First-principles data

cubic perovskite cesium magnesium fluoride; a hybrid's calculation of manganese's light (HSE06 ΔSCF on r2SCAN+U's structure, scaled to measurement); emission energy E_em of Mn²⁺: 2.33 eV
Li3Zn2SbO6 [C2/m]; a hybrid's calculation of manganese's light (HSE06 ΔSCF on r2SCAN+U's structure, scaled to measurement); emission energy E_em of Mn²⁺: 1.42 eV
Mg4ZnS5 [I4/m]; a hybrid's calculation of manganese's light (HSE06 ΔSCF on r2SCAN+U's structure, scaled to measurement); emission energy E_em of Mn²⁺: 1.76 eV
MgZnSnO4 [P4_122]; a hybrid's calculation of manganese's light (HSE06 ΔSCF on r2SCAN+U's structure, scaled to measurement); emission energy E_em of Mn²⁺: 2.43 eV
triclinic CaSi2O5; a hybrid's calculation of manganese's light (HSE06 ΔSCF on r2SCAN+U's structure, scaled to measurement); emission energy E_em of Mn²⁺: 2.3 eV
Ca2Ga2O5 [Ima2]; a hybrid's calculation of manganese's light (HSE06 ΔSCF on r2SCAN+U's structure, scaled to measurement); emission energy E_em of Mn²⁺: 1.875 eV
CaNbO4 [P2_1/c]; a hybrid's calculation of manganese's light (HSE06 ΔSCF on r2SCAN+U's structure, scaled to measurement); emission energy E_em of Mn²⁺: 1.53 eV
wurtzite-derived zinc silicon nitride; a hybrid's calculation of manganese's light (HSE06 ΔSCF on r2SCAN+U's structure, scaled to measurement); emission energy E_em of Mn²⁺: 2.053 eV